CaTi$_2$SnO$_6$ (space group Amm2, #38) was studied in AFQMC on the volume (with the RPA's size correction), where its bulk modulus by AFQMC equals 70.4 GPa, its volume by AFQMC equals 12.74 Å³ per atom and its correction by AFQMC to the volume equals -0.7 %.
Within AFQMC on the volume (with the RPA's size correction), sinhalite (MgAlBO$_4$) is found to have a bulk modulus by AFQMC of 179 GPa, a volume by AFQMC of 8.69 Å³ per atom and a correction by AFQMC to the volume of 0.5 %. When it is measured, the volume is 8.66 Å³/atom (diffraction).